tetragonal LuMn2Ge2 (I4/mmm) was studied in DFT-r2SCAN, where its largest atomic magnetic moment equals 3.43 μB, its net magnetization equals 0.00 T and its absolute spin polarisation at the Fermi level equals 0.0 %. When it is measured, the ordered moment is 2.32 μB (polycrystal, for Mn, 2 K, neutron powder diffraction).
Within DFT-r2SCAN, UFeGa5 (P4/mmm) is found to have a calculated E_gap of 0.00 eV. Experimentally, it has a band gap of 0 eV (a metal, no gap).
Within DFT-r2SCAN, orthorhombic SrCuO2 is found to have a lowest of the three principal plasma energies of 0.22 eV, a solar absorptance α_s (flat surface) of 65 %, a plasmonic quality factor −ε_1/ε_2 at 633 nm of 0.00, a 633 nm reflectivity of 40 % and a polarization-dependent reflectance difference (633 nm) of 77 points.
Within r2SCAN+rVV10, tetragonal lithium hydrogen sulfide (P4/nmm) is found to have a magnetic moment per atom of 0.00 μB/atom.